1. MoS$_2$Cl$_3$ (P$\bar{1}$, no. 2): r²SCAN+U+rVV10 net magnetic moment 0.00 μB/atom
2. ordered In$_{0.5}$Ga$_{0.5}$Se (P$\bar{3}$m1, no. 164), two-dimensional (2D) nanosheet, 1 layer: PBE+D3(BJ) cleavage energy 0.30 J/m2
3. zinc-blende Sn$_{0.5}$Ge$_{0.5}$(110) surface, 6.6 Å film, hydrogen-capped: DFT-LDA surface electron affinity 3.85 eV
4. ScAlN2 (P-4m2), -0.8% biaxial strain in the (001) plane: GGA-PBE lowest optical phonon at the zone centre (negative if imaginary) 265.0 cm⁻¹
5. Ti$_5$SiN$_8$ (F$\bar{4}$3m, no. 216), -2% biaxial strain in the (001) plane: GGA-PBEsol (remark: doubtful: the gap is so narrow that the bands may be inverted) mean electron effective mass 0.22 m_e
6. zinc-blende CdTe (F-43m), -1% biaxial strain in the (001) plane: DFT-LDA energy relative to the unstrained cell 0.942 meV/atom, mean in-plane stress, positive in tension -0.464 GPa
7. BaTeS$_3$ (R3c, no. 161): r²SCAN, static, by perturbation theory powder's static d 64.79 pm/V, largest static d for like polarisations 85.17 pm/V
8. La$_3$AlO (Pm$\bar{3}$m, no. 221): PBEsol with the coupling to phonons Sommerfeld coefficient γ 7.70 mJ/(mol K²)
9. α-cobaltous sulfate, N dopant on an O site (1-fold site), 1 in 24: GGA-PBE net spin moment of the cell 19 μB, largest spin moment on one atom 2.560 μB
10. orthorhombic SiS2 (Ibam), -1.2% biaxial strain in the (100) plane: PBE+D3(BJ) lattice constant a 5.426 Å, lattice constant b 9.408 Å, lattice constant c 5.456 Å, density 2.199 g/cm³, mean distance to the nearest neighbour 2.137 Å, shortest distance from S to its first shell of neighbours 2.137 Å; vs measured: SiS2 (Ibam): a = 5.564 Å (structure determination, on the paper's own axes); unstrained SiS2 (orthorhombic, Ibam): density = 2.04 g/cm³
11. Tl$_2$Nb$_3$S$_6$ (R32, no. 155): r²SCAN+rVV10 volume 21.6 Å³/atom
12. CsAgBr$_3$ (C222$_1$, no. 20): r²SCAN density 4.77 g/cm³, energy above competing phases 16 meV/atom, cohesive energy 2.59 eV/atom
13. TiVC2 (P4/mmm): GGA-PBEsol (remark: without LO-TO splitting) highest zone-center phonon frequency 692 cm-1
14. B$_3$Sb$_2$As (Imm2, no. 44): HSE06@PBE theoretical band gap 1.24 eV
15. RbBiO$_2$ (C2/c, no. 15): r²SCAN static dielectric constant 11.8
16. Pd (palladium), +0.75% biaxial strain in the (001) plane: r²SCAN phonon-limited resistivity at 300 K 9.8 μΩ cm; vs measured: unstrained Pd (fcc, Fm-3m): resistivity = 10.8 μΩ cm (273 K)
17. ordered GeSe$_{0.25}$S$_{0.75}$ (Pm, no. 6): GGA-PBEsol theoretical smallest direct gap 1.084 eV
18. anti-ThCr2Si2-type La$_2$BiO$_2$: r²SCAN+rVV10 formation energy -2.96 eV/atom
19. rhombohedral perovskite lanthanum aluminium oxide: r²SCAN volume 10.9 Å³/atom; vs measured: volume = 11.05 Å³/atom (diffraction)
20. LaIr$_2$P$_2$ (P4/nmm, no. 129): r²SCAN net magnetic moment 0.00 μB/atom
21. hcp elemental cadmium, +0.8% uniaxial strain along [0001]: GGA-PBEsol lowest optical phonon at the zone centre (negative if imaginary) 36.03 cm⁻¹, resistivity from phonons at 300 K (in the basal plane) 10.04 μΩ cm, resistivity from phonons at 300 K (along c) 15.51 μΩ cm, electron-phonon coupling constant λ 0.695, electrons' mean free path at 300 K 11.09 nm; vs measured: unstrained Cd (hcp, P63/mmc): electron–phonon coupling constant = 0.38; unstrained Cd (hexagonal, P63/mmc): resistivity = 6.8 μΩ cm (single crystal, in the basal plane, 293 K), resistivity = 7.73 μΩ cm (single crystal, along c, 273 K)
22. MnCr$_4$S$_8$ (F$\bar{4}$3m, no. 216): r²SCAN net magnetic moment 1.15 μB/atom
23. LiCdInS$_2$ (P3m1, no. 156): r²SCAN formation energy -0.92 eV/atom
24. Hf$_3$MoN$_4$ (P$\bar{6}$m2, no. 187): GGA-PBEsol density of states within about 0.2 eV of the Fermi level 0.523 states/eV per atom